DFT results

Calculations on monoclinic antimony phosphate (SbPO₄) (P2₁/m) with r2SCAN+rVV10 yield a low-frequency dielectric constant of 16.3.
With r²SCAN, we obtain for monoclinic LiNa₂F₃ (C2/m) an ion-clamped dielectric constant of 1.87, a lowest optical phonon frequency of 150 cm⁻¹, a highest Γ-point phonon frequency including LO–TO splitting of 515 cm⁻¹ and a frequency of Li vibrating in phase with its periodic images of 311 cm⁻¹.
With r²SCAN, we obtain for CaNi2As2 (I4/mmm) a magnetic moment per atom of 0.00 μB/atom.
With PBEsol, we obtain for Heusler Ru2TaGa (Fm-3m) a magnetic moment per atom of 0.00 μB/atom.
Calculations on PtTe (P-6m2) with PET-OMat-S (machine-learned potential) yield a wavenumber of the lowest-lying optical phonon at the Brillouin zone centre (negative if imaginary) of 60.41 cm⁻¹.
Calculations on low-cristobalite gallium phosphate with HSE06 yield a magnetic moment per atom of 0.00 μB/atom.
With PBEsol, we obtain for tetragonal Mo₂Ti (I4/mmm) an E_f of -0.17 eV per atom.
With G₀W₀@r2SCAN, we obtain for ilmenite-type MnNiO₃ (start: r²SCAN) a G0W0 quasiparticle band gap (r2SCAN starting point) of 2.45 eV, a minimum direct quasiparticle gap within a single spin channel (G_0W_0, r²SCAN starting point) of 2.49 eV, a spin splitting of the conduction band edge (r2SCAN+G0W0) of 0.07 eV and a VBM spin splitting from G0W0 with an r2SCAN starting point of 0.28 eV. Measurements on MnNiO3 (rhombohedral, R-3) find a band gap of 2.2 eV (nanostructure, UV-visible absorption).
With r²SCAN, we obtain for orthorhombic RuUP (Pnma) a maximum local magnetic moment of 1.98 μB, a magnetic polarization J of 0.00 T, a Fermi-level spin polarization magnitude of 0.0 % and an E(lowest non-FM order) − E(FM) of -25 meV per magnetic atom.
Calculations on the (11-20) surface plane of rhombohedral SnPbSeTe (R3m) (8.7 Å thick film) with PBEsol yield a computed min. direct gap of 0.775 eV.
Calculations on orthorhombic ordered CsI₀.₈Br₀.₂ (Immm) with r2SCAN+rVV10 yield a calculated density of 4.46 g/cm³, an energy above the convex hull of competing phases of 23 meV atom⁻¹ and an energy of cohesion of 2.95 eV per atom.
Calculations on trigonal ordered GaTe₀.₅Se₀.₅ (P3m1) with HSE06@PBE yield a computed min. direct gap of 0.929 eV. Measurements on GaTe0.5Se0.5 (alloy, monoclinic, C2/m) find a band gap of 1.8 eV (nanostructure, photoluminescence).